Calculated properties

With PBEsol+DMFT, we obtain for NbVN2 in Imm2 (-1.2% uniaxial strain along [001]) a Sommerfeld constant of 0.888 mJ/(mol K²).

With PBEsol+DMFT, we obtain for As1 Fe1 Pd1 in P4/nmm, no. 129 (in the FePdP lattice) a Sommerfeld constant of 32.52 mJ/(mol K²).

Calculations on Cu2 Nb1 in I4/mmm, no. 139 with PBEsol+DMFT yield a Sommerfeld constant of 5.625 mJ/(mol K²).

Calculations on Co3 Pt2 in P-3m1, no. 164 (ε<sub>biax</sub> = +0.75% in the (0001) plane) with PBEsol+DMFT yield a Sommerfeld constant of 92.20 mJ/(mol K²).

Calculations on W5Rh in P4/mmm (on the lattice of Cr5Rh) with PBEsol+DMFT yield a Sommerfeld constant of 10.278 mJ/(mol K²).

Calculations on Mo1 S8 Sn1 Ti1 V1 in P2/m, no. 10 with PBEsol+DMFT yield a Sommerfeld constant of 39.48 mJ/(mol K²).

With PBEsol+DMFT, we obtain for MoP in P-6m2 (-1% biaxial strain in the (11-20) plane) a Sommerfeld constant of 2.006 mJ/(mol K²). As measured, MoP (P-6m2) has a Sommerfeld coefficient of 2.38 mJ/(mol K²) (from the heat capacity, on a single crystal).

Calculations on Bi1 Ni2 P1 Te2 in Pm, no. 6 with PBEsol+DMFT yield a Sommerfeld constant of 6.858 mJ/(mol K²).

With PBEsol+DMFT, we obtain for Hf2ZrNi in P4/mmm a Sommerfeld constant of 8.576 mJ/(mol K²).

With PBEsol+DMFT, we obtain for NbCoMo4 in Cmmm (on the lattice of NbWMo4) a Sommerfeld constant of 39.594 mJ/(mol K²).

With PBEsol+DMFT, we obtain for CrAs2 in Cmc21 a Sommerfeld constant of 4.335 mJ/(mol K²).

Calculations on Ag1 Co1 P1 in P4/nmm, no. 129 with PBEsol+DMFT yield a Sommerfeld constant of 8.910 mJ/(mol K²).